Computed values

Co2NiAl2 in R3m
functional: PBEsol
remark: without LO-TO splitting
highest optical phonon frequency at Γ: 401 cm-1

K₃B₅O₈(OH)₂ in C2
functional: r2SCANh
remark: without LO-TO splitting
highest optical phonon frequency at Γ: 3786 cm-1

Y₄MnSe₇ in Cm
functional: r2SCAN+rVV10
remark: without LO-TO splitting
highest optical phonon frequency at Γ: 226 cm-1

K2S in Fm-3m, +3% uniaxial strain along [111]
functional: PBEsol
remark: without LO-TO splitting
highest optical phonon frequency at Γ: 168 cm-1

Sc₂CdGa in Fm-3m, lattice fixed to that of Sc₂ZnGa
functional: PBEsol
remark: without LO-TO splitting
highest optical phonon frequency at Γ: 254 cm-1

Nb₇V in I4/mmm
functional: GFN1-xTB (tight binding)
remark: without LO-TO splitting
highest optical phonon frequency at Γ: 209 cm-1

NaPt₂Se₃ in P6₃mc
functional: r²SCAN
remark: without LO-TO splitting
highest optical phonon frequency at Γ: 227 cm-1

BaY₂O₄ in Cmcm
functional: r²SCAN
remark: without LO-TO splitting
highest optical phonon frequency at Γ: 583 cm-1

Mo₂O₃ in R-3c, ε_[11-20] = +1.5%, uniaxial
functional: PBEsol
remark: without LO-TO splitting
highest optical phonon frequency at Γ: 719 cm-1

La₂ZnO₄ in I4/mmm
functional: HSE06
remark: without LO-TO splitting
highest optical phonon frequency at Γ: 497 cm-1

CoAs₂O₆ in P-31m
functional: HSE06
remark: not the ground state; without LO-TO splitting
highest optical phonon frequency at Γ: 762 cm-1

PtRu3 in Pm-3m
functional: HSE06
remark: without LO-TO splitting
highest optical phonon frequency at Γ: 193 cm-1

N₂S₃O in Cc, at 2 gigapascals
functional: r2SCAN+D3(BJ)
remark: without LO-TO splitting
highest optical phonon frequency at Γ: 1092 cm-1

CaMn3O(PO4)3 in P21/m
functional: r2SCAN+U
remark: without LO-TO splitting
highest optical phonon frequency at Γ: 1193 cm-1

HgS in P6₃mc
functional: r²SCAN
remark: without LO-TO splitting
highest optical phonon frequency at Γ: 283 cm-1
measured: HgS (cinnabar, P3121): highest zone-centre phonon 347.6 cm⁻¹ (powder, Raman spectroscopy)

URu₂Si₂ in I4/mmm
functional: r2SCAN, harmonic
remark: without LO-TO splitting
highest optical phonon frequency at Γ: 417 cm-1
measured: highest zone-centre phonon 434 cm⁻¹ (body-centred tetragonal, single crystal, 300 K, Raman scattering)

TiTaC2 in R3m
functional: r²SCAN
remark: without LO-TO splitting
highest optical phonon frequency at Γ: 723 cm-1

RbBr2 in I4/mmm
functional: optB88-vdW
remark: without LO-TO splitting
highest optical phonon frequency at Γ: 205 cm-1

ScIn₂Al in P4/mmm, lattice fixed to that of YIn₂Al
functional: vdW-DF2
remark: without LO-TO splitting
highest optical phonon frequency at Γ: 147 cm-1

Pd₅Mn in Cmmm
functional: r²SCAN
remark: without LO-TO splitting
highest optical phonon frequency at Γ: 214 cm-1

B5N2As2Sb in R3m
functional: r²SCAN
remark: without LO-TO splitting
highest optical phonon frequency at Γ: 974 cm-1

β-WB in Cmcm, +2.4% uniaxial strain along [010]
functional: HSE06
remark: without LO-TO splitting
highest optical phonon frequency at Γ: 692 cm-1

In2Te3 in I41md
functional: PBEsol
remark: without LO-TO splitting
highest optical phonon frequency at Γ: 201 cm-1

NiGeTeO₆ in P-31c
functional: r2SCAN+U
remark: without LO-TO splitting
highest optical phonon frequency at Γ: 744 cm-1